First-principles data

CsMnHP3O10 (C2) / r2SCAN+U / quadrupole coupling size (Mn): 44.3 MHz / highest NQR line (Mn): 13.3 MHz / field gradient Vzz (H): 0.53 ×10²¹ V/m² / field gradient's asymmetry (H): 0.15 / quadrupole coupling size (H): 0.037 MHz / highest NQR line (H): 0.029 MHz
Cu2 Mg1 Se4 Sn1 (#111) / DFT-r2SCAN / formation energy: -0.61 eV/atom
Ag1 In5 S4 Te4 (#111) / r2SCAN+rVV10 / formation energy: -0.51 eV/atom
As1 Hg1 S3 Tl1 (#64) / r2SCAN with spin–orbit coupling / undoped carriers of each sign (900 K): 1.2e+16 per cm³
C15 ZrMo2 (#227) / HSEsol / bulk modulus: 217 GPa; vs experiment: bulk modulus = 200.4 GPa (longitudinal and transverse sound velocities)
Y2In5Ga (Pbam) / DFT-r2SCAN / resistivity times mean free path along worst axis: 14.4 ×10⁻¹⁶ Ω m²
Co(SH)S (P21/m) / r2SCAN+rVV10 / hole mass (along b): 1.3 m_e / hole mass (at 5° from [10−1]): 2.0 m_e / hole mass (at 3° from [101]): 4.7 m_e
Br8 Ce3 K1 (#12) / r2SCAN+U shifted to the HSE06 gap / refractive index at 589 nm (along c): 1.80 / refractive index at 589 nm (along b): 1.93 / refractive index at 589 nm (perpendicular to the bc plane): 2.22